Ni-Hf compound NiHf [No. 11] by vdW-DF-cx => frequency of the lowest Γ-point optical mode (negative values denote imaginary frequencies) 93.49 cm-1
Hf4InPC2 [No. 187] by r2SCAN => frequency of the lowest Γ-point optical mode (negative values denote imaginary frequencies) 66.67 cm-1
O1-nickel dioxide [No. 164], +4.5% [11-20]/[0001] shear strain by r2SCAN+D3(BJ) => frequency of the lowest Γ-point optical mode (negative values denote imaginary frequencies) 531.2 cm-1
RbKLi2Se2 (rubidium potassium lithium selenide) [No. 99], +3% (110) biaxial strain by PBEsol => frequency of the lowest Γ-point optical mode (negative values denote imaginary frequencies) 68.13 cm-1, orientationally averaged electronic relative permittivity εr,∞ 4.134, directionally averaged long-wavelength refractive index 2.033
3R-tungsten disulphide by optB88-vdW => frequency of the lowest Γ-point optical mode (negative values denote imaginary frequencies) 289.1 cm-1
Cu2HgSnS4 [I-42m], -2% uniaxial strain along [110] by PBEsol => frequency of the lowest Γ-point optical mode (negative values denote imaginary frequencies) 44.23 cm-1
Fe-Pt-Al compound Fe2Pt2Al [No. 12] by PBEsol => frequency of the lowest Γ-point optical mode (negative values denote imaginary frequencies) 112.5 cm-1
CsCaBN2 [No. 119] by PET-MAD-S 1.6 (machine-learned potential) => frequency of the lowest Γ-point optical mode (negative values denote imaginary frequencies) -213.2 cm-1
cubic strontium chloride, -0.8% uniaxial strain parallel to [110] by rVV10 => frequency of the lowest Γ-point optical mode (negative values denote imaginary frequencies) 142.0 cm-1
ilmenite magnesium metatitanate by PBEsol => frequency of the lowest Γ-point optical mode (negative values denote imaginary frequencies) 223.6 cm-1, average κL at 300 K 11.00 W m⁻¹ K⁻¹, in-plane (⊥ c) lattice thermal conductivity at 300 K 11.38 W m⁻¹ K⁻¹, c-axis phonon thermal conductivity κph at T = 300 K 10.25 W m⁻¹ K⁻¹, lattice thermal conductivity (κxx + κyy + κzz)/3 at 300 K with one isotope per element 11.11 W m⁻¹ K⁻¹ [measured: thermal conductivity = 6.7 W/(m K) (ceramic, 298 K, 1.7% porosity), thermal conductivity = 7.53 W/(m K) (commercial dielectric ceramic grade)]
zinc-blende BP [F-43m], -1.2% uniaxial strain along [001] by r2SCAN => frequency of the lowest Γ-point optical mode (negative values denote imaginary frequencies) 825.9 cm-1, average κL at 300 K 490.8 W m⁻¹ K⁻¹, in-plane (⊥ c) lattice thermal conductivity at 300 K 492.9 W m⁻¹ K⁻¹, c-axis phonon thermal conductivity κph at T = 300 K 486.5 W m⁻¹ K⁻¹, lattice thermal conductivity (κxx + κyy + κzz)/3 at 300 K with one isotope per element 546.9 W m⁻¹ K⁻¹ [measured: unstrained BP (F-43m): thermal conductivity = 350 W/(m K) (300 K)]
Hf2CO [No. 123] by PBEsol => frequency of the lowest Γ-point optical mode (negative values denote imaginary frequencies) 135.1 cm-1
LaNiCuGa [R3m], +3% uniaxial strain along [1-100] by MACE-MPA-0 (machine-learned potential) => frequency of the lowest Γ-point optical mode (negative values denote imaginary frequencies) 70.61 cm-1
hexagonal titanium diboride, -2.25% uniaxial strain parallel to [11-20] by CHGNet 0.3.0 (machine-learned potential) => frequency of the lowest Γ-point optical mode (negative values denote imaginary frequencies) 215.3 cm-1
RbBaSrO6I [No. 146], in the CsBaSrO6I lattice by r2SCAN => frequency of the lowest Γ-point optical mode (negative values denote imaginary frequencies) 71.48 cm-1, orientationally averaged electronic relative permittivity εr,∞ 2.957, directionally averaged long-wavelength refractive index 1.720, birefringence Δn (ne − no) -0.064
Ir5Si (iridium silicide) [No. 65], in the Co5Si lattice by PBEsol => frequency of the lowest Γ-point optical mode (negative values denote imaginary frequencies) 203.1 cm-1